formula	space group	system	method	remark	result	experiment
interface between Pt₇Cu and InAlAs₂(110)	-	-	r²SCAN	-	interface energy per unit area -0.19 J/m²	-
wurtzite cadmium selenide	-	In_{Cd}	r²SCAN+rVV10 with HSE06 band edges	further charges may be stable	charge-state transition level (+/0) referenced to the VBM 1.57 eV; donor ionization energy (+/0) 0.02 eV	-
Ca₄AlP	P2/c	-	r²SCAN	-	ε_1 at 633 nm -0.01; imaginary part of the dielectric function at 633 nm 7.8	-
Tl3SbS3	R3m	-	r²SCAN+rVV10 and r²SCAN	signs depend on the cell's orientation	piezoelectric coefficient e15 0.18 C/m2; piezoelectric coefficient e22 -0.04 C/m2; piezoelectric coefficient e31 0.17 C/m2; piezoelectric coefficient e33 0.27 C/m2	-
AlB₃P₃As	Cm	-	DFT-LDA	doubtful: it includes the strain energy of another functional's geometry	formation energy -0.13 eV per atom	-
Y3Pd4Ge4	Immm	-	r²SCAN	-	ε″ (interband, 0.5 eV) 34; ε″ (interband, 0.75 eV) 22; ε″ (interband, 1 eV) 17; ε″ (interband, 1.25 eV) 21; ε″ (interband, 1.5 eV) 17; ε″ (interband, 2 eV) 17	-
CdZnSnSe₄	I4̄	V_{Sn}⁰, 35-atom simulation cell, with respect to the elemental phases	r²SCAN	-	defect formation enthalpy ΔH_f 4.12 eV	-
Ruddlesden-Popper K₃Zn₂F₇	-	(100) plane strained biaxially by +0.8%	r²SCAN	-	volume per atom 14.6 Å3/atom	unstrained K3Zn2F7 (I4/mmm): volume 14.54 Å³/atom (diffraction)
Sr₃NbAs₃O	Pnma	-	r²SCAN+rVV10	-	electron effective mass along the b axis 0.78 m0; electron effective mass m_e* along the a direction 1.0 m0; electron effective mass m_e* along the c direction 1.2 m0	-
LuFe₂Si₂	I4/mmm	-	r²SCAN	-	magnetic moment 0.99 Bohr magnetons per atom	-
ordered AuIn₀.₅Al₀.₅Te₂	I222	temperature: 600, bands: hse06, carriers: holes, doping: 19	AMSET without the carriers' screening of phonons (r²SCAN's bands fitted to HSE06's, with spin-orbit coupling)	-	hole mobility at 600 K (AMSET) 15 cm²/Vs; AMSET hole mobility along the second-best axis at 600 K 13 cm²/Vs; Fröhlich scattering fraction for holes in the impurity-free crystal at 600 K 78 %; 1/τ_POP (holes, pure crystal, 600 K) 96.4 per ps; AMSET carrier mobility at a p-type doping level of 10¹⁹ cm⁻³ and T = 600 K 12 cm²/Vs; electrical conductivity σ computed with AMSET for 10¹⁹ cm⁻³ hole doping at 600 K 19 S/cm	-
HoRu₃B₂	P6/mmm	-	r²SCAN	-	modulus of rigidity (G) 112 GPa; elastic modulus (E) 291 GPa; Poisson ratio (ν) 0.30; density 10.4 g/cm³; bulk modulus of elasticity 240 GPa; universal anisotropy index (5G_V/G_R + K_V/K_R − 6) 0.14	-
a-Si₀.₈₄B₀.₁₆OxNy (N/(N+O) = 0.59)	-	-	r²SCAN+rVV10	a learned potential made the glass	longitudinal sound velocity 8.88 km/s; shear wave speed 5.11 km/s	-
K₂CdO₂	Pbcn	-	r²SCAN	-	dE_g/dP 52.9 meV/GPa; calculated V(dE_g/dV) -2.43 eV; calculated change in the smallest direct energy gap per unit volumetric strain -2.69 eV; bulk modulus of elasticity 46.0 GPa	-
ordered CsIn₀.₅Al₀.₅Se₂	C2	-	r²SCAN+rVV10	-	m_e* 0.37 m0	-
W₂MoGeC₄	P3m1	-	r²SCAN+rVV10	-	formation energy 0.51 eV per atom	-